Computed values

## Rb2SnTe5 (#140)
r2SCAN+rVV10 results
B_0: 20 GPa

## Pt8B7 (Cm)
GGA-PBE results
B_0: 191 GPa

## dhcp lanthanum metal
GGA-PBEsol results
B_0: 27 GPa
expt.: bulk modulus = 27.9 GPa (4-layer polytype, CRC handbook value)

## rock-salt cadmium monoxide
GGA-PBEsol results
B_0: 146 GPa
expt.: bulk modulus = 140 GPa